Calculated properties

formula & symmetry & case & method & result & measured \\
\hline
GaU & P-6m2 & - & MACE-MPA-0 (machine-learned potential) & V/N 19 Å³ per atom & GaU (Cmcm): volume 21.03 Å³/atom (diffraction) \\
Na3As-type Na3Sb & - & at 4 GPa & CHGNet 0.3.0 (machine-learned potential) & V/N 25 Å³ per atom & Na3Sb (P63/mmc) at ambient pressure: volume 29.48 Å³/atom (diffraction) \\
Zn2HgMgS4 & I-42m & - & r2SCAN meta-GGA & stiffness coefficient c11 85.4 GPa; stiffness coefficient c12 57.4 GPa; stiffness coefficient c13 58.4 GPa; stiffness coefficient c33 93.0 GPa; stiffness coefficient c44 33.9 GPa; stiffness coefficient c66 37.1 GPa & - \\
MnLi3AsO6 & C2 & - & r2SCAN+U & valence-band separation Ev1 − Ev2 within the VBM spin channel 0.06 eV & - \\
GaPdSm & Pnma & - & r2SCAN meta-GGA & V/N 20 Å³ per atom & - \\
Co2B (112) & I4/mcm & - & r2SCAN meta-GGA & E_vac − EF 4.5 eV & - \\
BiSr3NaO6 & R-3c & - & r2SCAN meta-GGA & stiffness coefficient c11 145 GPa; stiffness coefficient c12 63.7 GPa; stiffness coefficient c13 46.6 GPa; stiffness coefficient c33 178 GPa; stiffness coefficient c44 51.8 GPa; stiffness coefficient c14 2.2 GPa & - \\
Hf5Si3B & P63/mcm & (10-10) surface & GGA-PBEsol & specific surface energy 2.0 J/m2 & - \\
RhPS & Pca2_1 & - & r2SCAN+rVV10 & shear elastic modulus 115 GPa; Young's modulus E 284 GPa & - \\
Mg2KCs3Cl8 & P-3m1 & - & r2SCAN+rVV10 & absolute value of eQV_zz/h at the magnesium nucleus 5.67 MHz; position of the highest-frequency peak in the magnesium NQR spectrum 1.70 MHz & - \\
GaSe(0001) [P6_3/mmc] covered by Cu(111), lattice match 2 & - & - & r2SCAN+rVV10 & minimum atom–atom distance between film and substrate 2.48 Å; interface dipole potential step ΔV 0.963 eV & - \\
Nb2Te & C2/m & - & r2SCAN meta-GGA & avg. Bader charge (Nb) 0.43 e; avg. Bader charge (Te) -0.86 e & - \\